First-principles data

compound; symmetry; case; method; volume [Å³ per atom]; measured
Ba4MnSb3O12; Im-3m; -; r²SCAN+U; 14.3; -
Ca3WO6; P21/c; -; HSE06 hybrid DFT; 12.9; volume 12.91 Å³/atom (diffraction)
Co3GaSn5; C2/m; -; r2SCAN meta-GGA; 20.6; -
wolfram; Pm-3n; +1% uniaxial strain along [110]; r²SCAN+SOC; 16.2; unstrained W (Pm-3n): volume 16.42 Å³/atom (diffraction)
LaAuZnSb2; P3m1; -; r²SCAN+SOC; 27.8; -
ZnBeVBO6; C2; -; r2SCAN meta-GGA; 10.1; -
Zr3VS3Se5; P3m1; -; rev-vdW-DF2; 22.7; -
Rb3Li2NpCl9; P-3m1; -; r²SCAN+rVV10; 27.1; -